compound, space group, method, remark, formation energy [eV/atom], experimental value
Sc2Y2GaP5, R-3m, PBEsol, -, -1.21, -
Nb2VGa2, P4/mbm, r2SCAN, -, -0.35, -
barium silver oxide (Ba2AgO3), "Immm, orthorhombic", r2SCAN, -, -2.04, -
Ni2Au intermetallic, "I4/mmm, tetragonal", rSCAN, doubtful: it includes the strain energy of another functional's geometry, 0.12, -
ordered CdSnSb0.5P1.5, "C2, monoclinic", r²SCAN+rVV10, -, -0.11, -
stannite-type Ag2ZnSnS4, -, PBEsol, -, -0.39, -
ordered AlP0.25As0.75, "Amm2, orthorhombic", PET-OMAD-S (machine-learned potential), -, -0.46, -
Ga3Al3N4As2, P3m1, HSE06, doubtful: it includes the strain energy of another functional's geometry, -0.55, -
L12 ScRh3, -, r2SCAN, -, -0.65, "formation enthalpy -206.8 kJ/mol (powder, direct synthesis calorimetry)"
Hf8Ir2AgAu intermetallic, "I4/mmm, tetragonal", PET-MAD-S 1.6 (machine-learned potential), -, -0.48, -
bismuth aluminum fluoride (BiAlF6), "R-3, rhombohedral", vdW-DF3-opt2, doubtful: it relaxed to a cell whose proportions differ from the given one's by over 8%, -3.10, -
LiZnAsO4, "I-4, tetragonal", MS-PBEl, -, -1.54, -